Within r²SCAN, Lu2SnN (space group R-3m) is found to have a mean atomic volume of 19.0 Å³/atom.
W2IrRu (space group Cmmm) was studied in optB88-vdW, where its mean atomic volume equals 15.1 Å³/atom.
Ta<sub>6</sub>RhSb (space group P-4m2) (superlattice period 2 + 2) was studied in MACE-MPA-0 (machine-learned potential), where its mean atomic volume equals 17.7 Å³/atom.
Ti<sub>4</sub>C<sub>3</sub>O (space group Cmmm) was studied in PET-OMAD-S (machine-learned potential), where its mean atomic volume equals 9.8 Å³/atom.
Sc<sub>8</sub>C<sub>2</sub>N<sub>2</sub>Se<sub>3</sub>S (space group C2/m) was studied in GGA-PBEsol, where its mean atomic volume equals 15.2 Å³/atom.
PaTc<sub>2</sub>Ga (space group P4/mmm) was studied in r²SCAN, where its mean atomic volume equals 16.8 Å³/atom.
Fe<sub>5</sub>Ru<sub>4</sub>Si<sub>3</sub> (space group Imm2) was studied in GGA-PBEsol, where its mean atomic volume equals 11.9 Å³/atom.
Hf2ZrSn2Se10 (space group P-3m1) (-1% biaxial strain in the (0001) plane) was studied in rev-vdW-DF2, where its mean atomic volume equals 25.2 Å³/atom.
Within r²SCAN, chalcopyrite MgSnSb<sub>2</sub> is found to have a mean atomic volume of 34.8 Å³/atom.
TiNiP (space group Pnma) was studied in r²SCAN, where its mean atomic volume equals 12.3 Å³/atom.
Within r²SCAN, Ba2Au6ZnGa (space group R-3m) is found to have a mean atomic volume of 24.4 Å³/atom.
ditantalum nitride (space group P-3m1) was studied in r²SCAN, where its mean atomic volume equals 13.3 Å³/atom.
Within PBEsol+D3, α-nitrogen (space group Pa-3) is found to have a mean atomic volume of 19.6 Å³/atom.
Within GAM, SrRuP (space group P4/nmm) is found to have a mean atomic volume of 23.9 Å³/atom.
BeAl<sub>2</sub>Ge<sub>2</sub>As<sub>4</sub> (space group P2<sub>1</sub>/c) was studied in r2SCAN+rVV10, where its mean atomic volume equals 21.4 Å³/atom.
Within SevenNet-0 (machine-learned potential), gallium(III) sulfide (space group R-3c) is found to have a mean atomic volume of 19.0 Å³/atom. As measured, Ga2S3 (Cc) has a volume of 21.34 Å³/atom (294 K, diffraction).